DFT results

Task: estimate the r2SCAN+rVV10 result for Tl6PaCl12 (R-3).
Answer: mean Bader charge (Tl) 0.78 e, mean Bader charge (Pa) 2.66 e and mean Bader charge (Cl) -0.61 e

Task: estimate the r2SCAN+rVV10 result for an Au(111) [Fm-3m]/ErNiSb(110) [F-43m] stack (remark: this method failed a lab check: work of separation).
Answer: work of separation 2.20 J/m²

Task: estimate the r2SCAN with HSE06's shift result for melt-quenched amorphous tantalum silicon oxide (Si/(Ta+Si) = 0.05) (remark: a learned potential made the glass).
Answer: computed Tauc gap 4.76 eV and refractive index at 633 nm 2.068

Task: estimate the r2SCAN+U result for Cu3MgGe2O8 (P43212).
Answer: shear modulus 73 GPa and Young's modulus 189 GPa

Q: What does r²SCAN give for dilute-limit Cu incorporation in Nb3B2 (P4/mbm) (remark: it replaces B)?
A: The heat of solution at saturation is 1.02 eV and the change of volume is 7.7 Å³ per solute atom.

Q: What does HSE06 + spin-orbit coupling give for negative charge carriers (e⁻) in Ag2SiSe3 (Cc)?
A: The highest power factor over relaxation time (300 K) is 1.9 ×10¹⁰ W/(m K² s), the highest power factor over relaxation time (600 K) is 5.2 ×10¹⁰ W/(m K² s) and the highest power factor over relaxation time (900 K) is 9.7 ×10¹⁰ W/(m K² s).

Q: What does DD-PBE0 give for SnGeSeTe (P2_1/m) (-1% uniaxial strain along [010]) (remark: doubtful: the step to a band edge, which was taken from another method's bands, may not hold here)?
A: The computed smallest direct gap is 0.698 eV.

Task: estimate the r2SCAN+rVV10 result for amorphous Ag6Te87Se7 (remark: a learned potential made the glass).
Answer: density 5.95 g/cm³

Q: What does GGA-PBEsol give for Nb6ReAl (Pm-3)?
A: The density of states within about 0.2 eV of the Fermi level is 0.675 states/eV per atom, the shear modulus (Hill average) is 79.57 GPa, the Young's modulus (Hill average) is 211.1 GPa, the elastic constant C11 is 368.7 GPa, the elastic constant C12 is 119.2 GPa and the elastic constant C44 is 58.43 GPa.

Q: What does r²SCAN give for cubic CoO (Fm-3m)?
A: The lattice constant a is 4.230 Å.
When CoO (Fm-3m) is measured, a = 4.267 Å (NaCl type, defective or distorted structure).

Task: estimate the r²SCAN result for HfIr3Zn2 (Cmmm).
Answer: resistivity times mean free path along worst axis 21.5 ×10⁻¹⁶ Ω m²

Task: estimate the r2SCAN+rVV10 result for the Pd(111)–1L GaS interface.
Answer: unrelaxed work of separation 1.14 J/m², spacing 2.22 Å, work function of the contact 5.36 eV and change of vacuum level on adding the sheet -0.677 eV

Q: What does r²SCAN give for V3Fe2N (P4132)?
A: The computed band gap is 0.00 eV.

Task: estimate the r²SCAN result for LiLuW2O8 (P2/c).
Answer: mean phonon frequency (Li) 294 cm-1, mean phonon frequency (Lu) 123 cm-1, mean phonon frequency (W) 197 cm-1 and mean phonon frequency (O) 474 cm-1

Q: What does HSE give for Gd2O3 (R-3c)?
A: The computed least direct gap is 5.81 eV.
When Gd2O3 (C2/m) is measured, the optical gap is 5.1 eV (roughly, at an unstated temperature, by electron energy-loss spectroscopy, on a thinned polycrystal).

Q: What does r²SCAN give for Eu6SeO12 (R-3)?
A: The formation energy is -2.68 eV/atom.

Task: estimate the r²SCAN result for SrFeIO6 (P312).
Answer: mean electron effective mass 3.10 m_e

Q: What does r2SCAN with HSE06 band edges give for Al on Si's site in moganite (SiO2) (C2/c) (site 8f at 0.17 0.25 0.15, in the growth that favours it most) (remark: further charges may be stable)?
A: The formation energy with Fermi level at valence band top (charge 0) is 1.75 eV and the formation energy with Fermi level at valence band top (charge -1) is 4.30 eV.

Q: What does r²SCAN give for Sc6RhCu5 (Cmmm)?
A: The resistivity times mean free path along worst axis is 12.7 ×10⁻¹⁶ Ω m².

Task: estimate the r2SCAN+rVV10 result for Tl2MnUTe4 (P2/m).
Answer: plasma frequency 1.35 eV, rms Fermi velocity 3.16 ×10⁵ m/s, resistivity times mean free path 96.7 ×10⁻¹⁶ Ω m², lowest plasma frequency 0.29 eV, highest plasma frequency 1.95 eV and resistivity times mean free path along best axis 59.0 ×10⁻¹⁶ Ω m²

Task: estimate the r²SCAN result for BaCd2O3 (Pmmn).
Answer: distance to the next valence band 0.00 eV

Task: estimate the r2SCAN+rVV10 result for K2HfSnTe4 (P2/m).
Answer: states at Fermi level with spin-orbit coupling 0.017 per eV per atom

Q: What does r²SCAN give for Mg2FeH6 (Fm-3m)?
A: The volume is 7.1 Å³/atom.
In the lab, it shows a volume of 7.38 Å³/atom (diffraction).

Task: estimate the r²SCAN result for HfNi12Zn3 (Im-3m).
Answer: net magnetic moment 0.27 μB/atom